Calculated properties

We ran r2SCAN + SOC on holes in the valence band of Zn$_4$P$_6$N$_{12}$S [I$\bar{4}$3m, No. 217] and found that its Seebeck coefficient (1e+18 cm⁻³ doping, 600 K) is 809 uV/K, its Seebeck coefficient (1e+19 cm⁻³ doping, 600 K) is 611 uV/K, its Seebeck coefficient (1e+20 cm⁻³ doping, 600 K) is 412 uV/K and its Seebeck coefficient (1e+21 cm⁻³ doping, 600 K) is 216 uV/K. When OsY$_2$B$_6$ [Pbam, No. 55] is calculated with r2SCAN, the G-modulus is 198 GPa, the modulus of elasticity is 455 GPa, the transverse contraction ratio is 0.15, the crystal density is 7.45 g cm⁻³, the incompressibility K is 215 GPa and the universal anisotropy index A^U is 0.04. When V2MoCr [P4/mmm] is calculated with r2SCAN, the DOS(E$_F$) is 0.73 per eV per atom. When ordered Cs$_{0.5}$Rb$_{0.5}$CuS [P2$_1$/m, No. 11] is calculated with r2SCAN+rVV10, the K/G is 2.68, the longitudinal speed of sound is 2.90 km s⁻¹, the v$_t$ is 1.45 km s⁻¹, the mean sound velocity v$_m$ is 1.63 km s⁻¹, the Debye temperature is 154 K and the κ$_L$,min is 0.33 W/mK. In the lab, unstrained Si (diamond cubic, Fd-3m) shows a highest zone-centre phonon of 520.4 cm⁻¹ (Raman spectroscopy). We ran PET-MAD-S 1.6 (machine-learned potential) on Si [C2/m] (+3.6% biaxial strain in the (010) plane) (remark: without LO-TO splitting) and found that its top zone-centre optical mode is 496 1/cm. We ran r2SCAN, with HSE06's ε∞ on monoclinic Gd2O3 [C2/m] and found that its maximum phonon frequency ω$_{max}$ at Γ (with NAC) is 616 1/cm. We ran r2SCAN+rVV10 on europium oxybromide (EuOBr) [P4/nmm, No. 129] and found that its compression modulus is 40 GPa. We ran r2SCAN+rVV10 on calcium diantimonide (CaSb$_2$) [Cmcm, No. 63] and found that its calcium 3d density of states at the Fermi energy per eV per calcium atom is 0.11, its antimony 5s density of states at the Fermi energy per eV per antimony atom is 0.020 and its antimony 5p density of states at the Fermi energy per eV per antimony atom is 0.25. We ran r2SCAN+rVV10 on gadolinium ditelluride (GdTe$_2$) [P4/nmm, No. 129] and found that its net magnetic moment μ is 0.0 μB per atom. We ran r2SCAN shifted to the HSE06 gap on Ag$_8$GeS$_6$ [Pna2$_1$, No. 33] and found that its index of refraction for a-polarized light (589 nm) is 3.02, its RI at 589 nm (along b) is 3.05 and its refractive index n$_c$ at 589 nm is 3.00. When Te$_{I}$ in thulium oxyiodide (TmOI) [P4/nmm, No. 129] is calculated with r2SCAN+rVV10 with HSE06 band edges (remark: 4f levels left out), the (2+/1+) defect level above the top of the valence band is 0.24 eV, the (2+/1+) defect level below the bottom of the conduction band is 4.04 eV, the (1+/0) defect level above the top of the valence band is 0.94 eV, the (1+/0) defect level below the bottom of the conduction band is 3.33 eV, the (0/1-) defect level above the top of the valence band is 1.35 eV and the (0/1-) defect level below the bottom of the conduction band is 2.92 eV. We ran r2SCAN on the (001) surface of Ti2GeSi3 [Pmmn] (ending in Si over Ti) and found that its workfunction is 4.2 eV. When Se on Zn's site in Zn2SeS [P3m1] (site 1b at 1/3 2/3 0.48) is calculated with r2SCAN with HSE06 band edges (remark: further charges may be stable), the (2+/1+) defect level above the top of the valence band is 0.28 eV, the (2+/1+) defect level below the bottom of the conduction band is 2.37 eV, the (1+/0) defect level above the top of the valence band is 0.76 eV, the (1+/0) defect level below the bottom of the conduction band is 1.90 eV, the (0/2-) defect level above the top of the valence band is 1.72 eV and the (0/2-) defect level below the bottom of the conduction band is 0.94 eV. We ran r2SCAN on ReKRbH$_9$ [Pnma, No. 62] and found that its number of 1s electrons per hydrogen atom in filled states is 1.2 and its centre of gravity of the occupied H 1s states with respect to the top of the valence band is -1.11 eV. We ran HSE06 on AuCu4 [I4/m] (remark: without LO-TO splitting) and found that its top zone-centre optical mode is 195 1/cm. We ran r2SCAN on a random alloy of Hf0.733Zn0.267Rh [Pm-3m] (remark: The cell didn't keep the structure that is given, since it was strained by 7%, so its values are those of a distorted form) and found that its E$_f$ is -0.9 eV per atom.